DFT results

## Zr2NiRuSb2 (I-42d)
HSE results
calculated E_g: 0.84 eV

## As6 O24 Sr1 Zr4 (R-3, rhombohedral), vacant oxygen site, 18f site at (0.01, 0.18, 0.09), most favorable growth conditions for the defect
r2SCAN with HSE06 band edges results
remark: further charges may be stable
formation energy (E_F = E_g/2): 1.37 eV

## NaLuP2S6 (P-1), at 300 K
r²SCAN results
lattice thermal conductivity κ_L: 0.67 W/m·K
κ_lat without phonon-isotope scattering: 0.68 W/m·K
phonon thermal conductivity κ_ph in grains of size 100 nm: 0.58 W/m·K
thermal diffusivity of the lattice: 0.42 mm²/s
ρc_v: 1.60 MJ/(m³ K)
heat-capacity-weighted anharmonic linewidth (% of frequency): 5.0

## Au1 Ga2 Mg6 (Immm, orthorhombic)
r²SCAN results
Drude plasma energy ħΩ_p: 4.62 eV
√⟨v_F²⟩: 6.59 ×10⁵ m/s
ρ_0λ product: 16.8 ×10⁻¹⁶ Ω m²
lowest free-carrier plasma energy: 4.28 eV
largest principal plasma frequency: 5.08 eV
electrical resistivity times electron mean free path (ρ·λ) for transport along the best axis: 13.9 ×10⁻¹⁶ Ω m²

## Ca2V2O7 (calcium pyrovanadate) (P-1, triclinic), (001)-oriented surface, O termination above O and O, from the bulk band edges
HSE results
surface electron affinity (EA): 4.78 eV

## P63/mmc Dy(0001) on Fm-3m SnTe(100), fit 2
r2SCAN+rVV10 results
shortest nearest-neighbour distance across the interface: 3.05 Å
interface dipole potential: -1.20 eV

## Cs2 Ge2 S5 (C2/c, monoclinic)
r2SCAN+rVV10 results
elastic tensor component C44: 5.8 GPa
elastic tensor component C55: 7.0 GPa
elastic tensor component C66: 8.0 GPa
elastic tensor component C15: -4.0 GPa
elastic tensor component C25: -0.4 GPa
elastic tensor component C35: -4.9 GPa

## In1 Rh1 Ti1 (P4/mmm, tetragonal)
r²SCAN results
CIE L*: 75
colour parameter a*: 1
CIELAB b*: -1
CIE 1976 a,b chroma: 2

## BaGa2As2 (P21/c), Ga vacancy, site 4e at 0.44 0.01 0.76, in the growth that favours it most
r2SCAN+rVV10 with HSE06 band edges results
formation energy (E_F = E_g/2): 1.44 eV

## reidite (zirconium silicate) (I41/a, tetragonal)
r²SCAN results
G: 115 GPa
Young's modulus: 298 GPa
negative ratio of transverse to axial strain: 0.30
ρ_calc: 5.15 g/cm^3
modulus of hydrostatic compression: 242 GPa
universal anisotropy: 0.26
experiment: density = 5.16 g/cm³ (reidite, scheelite type); ZrSiO4 (phase not stated): shear modulus = 109 GPa (isotropic average), Young's modulus = 195 GPa (298 K), Poisson's ratio = 0.25 (298 K); ZrSiO4 (zircon, I41/amd): bulk modulus = 227 GPa (single crystal, 298 K, assumed K' of 6.5; data considered anomalous, high-pressure X-ray diffraction)

## Ga2 Si1 V5 (I4/mcm, tetragonal)
r²SCAN results
remark: metallic, and in good metals electrons carry most of the heat
Pugh's ratio B/G: 1.45
P-wave velocity V_P: 6.61 km/s
speed of sound (transverse waves): 3.96 km/s
mean sound speed: 4.38 km/s
Debye temperature (Θ_D): 544 K
minimum lattice contribution to the thermal conductivity: 1.4 W/m·K

## Cs2 Ni1 O6 Te1 (P-3m1, trigonal), pressure: 4 GPa
DD-RSH-CAM results
calculated E_g: 5.03 eV

## Ba4InNb3O12 (Im-3m)
r²SCAN results
fractional change in magnetic moment per fractional change in volume: 0.14
modulus of hydrostatic compression: 168 GPa

## V3CrIr6 (P21/m)
r²SCAN results
Cr spin moment magnitude (with SOC): 2.34 Bohr magnetons

## O1 Po1 Sr2 (P4/nmm, tetragonal)
r²SCAN results
average volume per atom: 28.3 A^3/atom

## Gd2Hf2O7 (Fd-3m)
r2SCAN and HSE06 results
static dielectric constant ε_0: 35.0

## Ag1 Br8 K3 Tl3 (C2/m, monoclinic)
r2SCAN+rVV10 results
hole effective mass at 14° from the normal to the ab plane: 0.96 m_0
m_h* (14° from a): 3.9 m_0
b-axis hole mass m_h,b: 4.4 m_0

## NaAmIrH6 (F-43m)
r²SCAN results
magnetization: 0.82 T

## Co7 Mo6 (R-3m, rhombohedral)
GGA-PBEsol results
compression modulus: 291 GPa

## beta-gallium(III) selenide, copper replacing gallium
the study of a defect (r2SCAN, along one configuration coordinate) results
defect luminescence FWHM at room temperature: 0.23 eV
Huang-Rhys factor of the defect: 6.0

## 4BS (tetrabasic lead sulfate), lead self-interstitial, in the growth environment that most promotes this defect
r2SCAN with HSE06 band edges results
remark: further charges may be stable
formation energy (E_F = E_g/2): 1.72 eV

## Al2 Cr4 Se9 (P-3c1, trigonal)
r²SCAN results
electron band mass: 0.60 m_0

## Y2O2S (yttrium oxysulfide) (P63/mmc, hexagonal)
r²SCAN results
r2SCAN band gap without spin-orbit coupling: 3.26 eV
experiment: Y2O2S (P-3m1): band gap = 4.6 eV

## Fe11O12 (P-1)
r2SCAN+U+rVV10 results
average volume per atom: 10.2 A^3/atom